Calculated properties

formula & space group & system & theory & remark & result & measured \\
\hline
Heusler Cu2InSc & Fm-3m & - & LDA+U & without LO-TO splitting & highest phonon wavenumber at q = 0 (without LO–TO splitting) 243 1/cm & - \\
MgCu2Sn2 & C2/m & - & MACE-MPA-0 (machine-learned potential) & - & frequency of the lowest Γ-point optical mode (negative values denote imaginary frequencies) 69.33 1/cm & - \\
LiMgRbS2 & I-4m2 & - & PET-OMAD-S (machine-learned potential) & - & atomic volume 22.7 Å³/atom & - \\
La5Pb3S & P6_3/mcm & - & DFT (r2SCAN) & - & atomic volume 32.2 Å³/atom & - \\
Ag2HgSiTe2Se2 & C2 & holes & HSE06 + SOC & - & maximum power factor divided by relaxation time at 300 K 13 ×10¹⁰ W/(m K² s); maximum power factor divided by relaxation time at 600 K 34 ×10¹⁰ W/(m K² s); maximum power factor divided by relaxation time at 900 K 50 ×10¹⁰ W/(m K² s) & - \\
CePtSi & P6_3/mmc & constrained to the CeNiSi lattice & hybrid DFT (HSE06) & - & calculated E_g 0.00 eV & unstrained CePtSi (I41md): band gap 0 eV (a metal, no gap) \\
HgO8PuS2 & C2/m & - & hybrid DFT (HSE06) & - & calculated single-spin-channel band gap 4.21 eV & - \\
Al3AsP2 & I-4m2 & - & DFT-PBEsol & - & frequency of the lowest Γ-point optical mode (negative values denote imaginary frequencies) 101.8 1/cm; average high-frequency dielectric constant 8.738; mean long-wavelength refractive index 2.956 & - \\
niobium diarsenide & C2/m & +1.5% equibiaxial strain in (100) & DFT (r2SCAN) & - & longest As–neighbour distance in the first coordination sphere 3.049 Å; ε_zz (z normal to the (100) plane) -0.808 % & - \\
vuagnatite (AlCaHO5Si) & - & at T = 600 K & DFT (r2SCAN) & - & lattice thermal conductivity κ_L 4.3 W m⁻¹ K⁻¹; k_L (no isotope scattering) 4.3 W m⁻¹ K⁻¹; κ_L at 100 nm grain size 3.6 W m⁻¹ K⁻¹; phononic thermal diffusivity 1.2 mm²/s; C_V 3.62 MJ/(m³ K); mode-heat-capacity-weighted average anharmonic linewidth as a percentage of frequency 3.1 & - \\
h-boron nitride & P6_3/mmc & Al_i defect & r²SCAN+rVV10 with HSE06 band edges & further charges may be stable & unpaired-electron count n_unp at a net charge of +3 0.00; unpaired-electron count n_unp at a net charge of +1 0.00; unpaired-electron count n_unp at a net charge of 0 1; unpaired-electron count n_unp at a net charge of -1 0.00; unpaired-electron count n_unp at a net charge of -2 1 & - \\
KYb(C2O4)2·4H2O & C2/c & - & hybrid DFT (HSE06) & - & calculated E_g 4.62 eV & - \\
Ge2NiRhSr & P4/nmm & - & DFT (r2SCAN) & - & unscreened Drude ħω_p 4.05 eV; lowest principal unscreened plasma frequency 3.27 eV; lowest plasmon energy 14.35 eV; quasi-static Q_LSPR (−ε_1/ε_2) at 633 nm 0.35; solar absorptance of an opaque sample 41 %; visible transmittance T_vis at a film thickness of 10 nm 35 % & - \\
O8RbV3 & P2_1/m & - & DFT (r2SCAN) & - & atomic volume 13.8 Å³/atom & - \\
CaPPt (11-20) surface & P6_3/mmc & 8.0 Å slab & DFT (r2SCAN) & - & γ_surf 1.26 J/m^2 & - \\
C26H10F2N4S2 & P-1 & external pressure of 3 GPa & DFT (LDA) & - & average electron effective mass 0.90 m_e & - \\
WMoS3Se & P3m1 & at 4 GPa & r²SCAN+rVV10 & - & atomic volume 17.5 Å³/atom & - \\
AmCrO6Te & P-31c & - & r²SCAN+U & - & shortest Te–O bond length 1.93 Å; shortest Cr–O bond length 1.99 Å; shortest Am–O bond length 2.39 Å & - \\
CaN4WZn2 & Pmn2_1 & - & DFT (r2SCAN) & - & optical dielectric constant 5.89; vibrational part of the static dielectric constant 6.52; real part of the refractive index 2.43; linear birefringence 0.037; normal-incidence reflectance below the band gap 0.173; electronic polarizability 16.0 Å³ per formula unit & - \\
Ba2Ga3Pt4Sn & P-4m2 & - & DFT (r2SCAN) & - & single-crystal elastic constant C11 131 GPa; single-crystal elastic constant C12 70.8 GPa; single-crystal elastic constant C13 76.6 GPa; single-crystal elastic constant C33 128 GPa & - \\
Cu4LaP3 & P4/nmm & - & linear response in r²SCAN & - & λ_ep (r2SCAN, with any SOC correction) 0.24 & - \\
Cs2Sc2PaTe6 & C2/m & - & r²SCAN+rVV10 & - & principal EFG component V_zz at the Cs site -9.58 ×10²¹ V/m²; Cs-site field-gradient asymmetry parameter 0.11; magnitude of the Cs quadrupole coupling constant 0.795 MHz; highest ν_NQR(Cs) 0.170 MHz; principal EFG component V_zz at the Sc site -0.30 ×10²¹ V/m²; Sc-site field-gradient asymmetry parameter 0.06 & - \\
O6Se2Ti & P2_1/c & H_i defect, at the defect's most favorable μ limit & r²SCAN with HSE06 band edges & - & defect formation energy at the valence band maximum (q = +1) -1.93 eV; defect formation energy at the valence band maximum (q = 0) 1.45 eV; defect formation energy at the valence band maximum (q = -1) 5.00 eV & - \\
CDy3S2 & Immm & - & DFT (r2SCAN) & - & ρ 7.97 g/cm^3; energy relative to competing phases 10 meV per atom; electronic DOS g(E_F) 0.24 per eV per atom & - \\